Simulation summary

Cd3SeTe2 (P-3m1) by DFT-PBEsol => average DOS within approximately ±0.2 eV of the Fermi level 0.392 states/eV per atom
L12 Rh$_3$Ti, +3% strain along [111], no Poisson relaxation by BLYP => average DOS within approximately ±0.2 eV of the Fermi level 1.067 states/eV per atom, average electron speed at the Fermi level 3.644 10⁵ m/s, E$_{strain}$ 14.79 meV atom⁻¹, uniaxial stress σ (positive in tension) 10.12 GPa
TiIr (Cmmm), +1.5% biaxial strain in the (001) plane by DFT-r2SCAN => average DOS within approximately ±0.2 eV of the Fermi level 0.653 states/eV per atom, average electron speed at the Fermi level 3.606 10⁵ m/s, E$_{strain}$ 9.988 meV atom⁻¹, ⟨σ$_∥$⟩ (tension positive) 6.933 GPa
AuCuGaMg (F-43m, cubic) by HSE12s => average DOS within approximately ±0.2 eV of the Fermi level 0.177 states/eV per atom, average electron speed at the Fermi level 15.67 10⁵ m/s, modulus of rigidity (Hill average) 25.77 GPa, VRH Young's modulus 70.82 GPa, elastic stiffness c11 104.2 GPa, elastic stiffness c12 88.32 GPa
AlNY$_3$ (Pm-3m, cubic), under biaxial strain of -0.8% in the (111) plane by BLYP => average DOS within approximately ±0.2 eV of the Fermi level 0.418 states/eV per atom, E$_{strain}$ 1.581 meV atom⁻¹, ⟨σ$_∥$⟩ (tension positive) -1.459 GPa
Al$_2$Mn$_3$Sn (P-3m1, trigonal) by optB88-vdW => average DOS within approximately ±0.2 eV of the Fermi level 1.067 states/eV per atom, spin polarisation in the vicinity of the Fermi level -43.08 %, highest spin moment of any atom 2.740 μ_B
Gd$_2$MoO$_2$ (I4/mmm, tetragonal) by MVS => average DOS within approximately ±0.2 eV of the Fermi level 0.114 states/eV per atom, spin polarisation in the vicinity of the Fermi level -56.70 %, highest spin moment of any atom 6.776 μ_B
C$_6$Fe$_2$Y (P6/mmm, hexagonal), at the lattice parameters of YFe$_2$O$_6$ by DFT-r2SCAN => average DOS within approximately ±0.2 eV of the Fermi level 0.388 states/eV per atom, spin polarisation in the vicinity of the Fermi level 16.06 %, highest spin moment of any atom 3.213 μ_B
Co$_2$CuNb (Fm-3m, cubic), under biaxial strain of +0.75% in the (001) plane by DFT-r2SCAN => average DOS within approximately ±0.2 eV of the Fermi level 0.338 states/eV per atom, average electron speed at the Fermi level 3.395 10⁵ m/s, E$_{strain}$ 0.593 meV atom⁻¹, ⟨σ$_∥$⟩ (tension positive) 1.165 GPa
La$_2$ScTe (R-3m, rhombohedral) by DFT-PBEsol => average DOS within approximately ±0.2 eV of the Fermi level 1.298 states/eV per atom, average electron speed at the Fermi level 2.138 10⁵ m/s, modulus of rigidity (Hill average) 17.50 GPa, VRH Young's modulus 45.84 GPa, elastic stiffness c11 66.70 GPa, elastic stiffness c12 18.46 GPa
Al$_2$CLa$_2$Mo$_2$ (C2/m, monoclinic) by DFT-PBEsol => average DOS within approximately ±0.2 eV of the Fermi level 0.735 states/eV per atom
CuGa$_2$Sc$_2$ (100) (P4/mbm, tetragonal), 6.4 Å slab by HSE12s => average DOS within approximately ±0.2 eV of the Fermi level 0.724 states/eV per atom
Ti2Ru (Cmcm), (110) surface, 8.9 Å film by HISS => average DOS within approximately ±0.2 eV of the Fermi level 0.610 states/eV per atom
InSc$_3$Zn$_2$ (P4/mmm, tetragonal) by BEEF-vdW => average DOS within approximately ±0.2 eV of the Fermi level 0.864 states/eV per atom, modulus of rigidity (Hill average) 39.45 GPa, VRH Young's modulus 99.46 GPa, elastic stiffness c11 99.23 GPa, elastic stiffness c12 50.06 GPa, elastic stiffness c13 58.84 GPa
CuMnTi (P4/nmm, tetragonal) by MGGAC => average DOS within approximately ±0.2 eV of the Fermi level 0.655 states/eV per atom
B2 MgTb by DFT-PBEsol => average DOS within approximately ±0.2 eV of the Fermi level 4.156 states/eV per atom, average electron speed at the Fermi level 0.741 10⁵ m/s, spin polarisation in the vicinity of the Fermi level -73.63 %, highest spin moment of any atom 5.972 μ_B [experiment: ordered moment = 7.34 μB (for Tb, 4.2 K, neutron diffraction)]